C12H14N2O2 [P-1, no. 2] / HSE / theoretical bandgap energy 2.88 eV
Nb3Te4 [P63/m] / r²SCAN / theoretical bandgap energy 0.00 eV [lab value: band gap 0 eV (Nb3Te4 type, a metal, no gap)]
SrAg2GeS4 [I222] / an optimally tuned hybrid with spin-orbit coupling / theoretical bandgap energy 1.78 eV [lab value: SrAg2GeS4 (tetragonal Ag2BaGeS4 type, I-42m): band gap 1.73 eV (powder, diffuse reflectance)]
YAgGa3 [I-4m2] / r²SCAN / theoretical bandgap energy 0.00 eV
BaSr2Si3O9 [P-1] / HSE / theoretical bandgap energy 6.25 eV
indium(III) arsenide [P-6m2, no. 187] / r²SCAN / theoretical bandgap energy 0.00 eV [lab value: InAs (phase not stated): band gap 0.36 eV (typical value)]
Zr3AlN [Cmcm, no. 63], +3% strain applied along the [001] axis / MS0 / theoretical bandgap energy 0.00 eV
NaIn2I3 [Immm, no. 71] / r²SCAN / theoretical bandgap energy 1.86 eV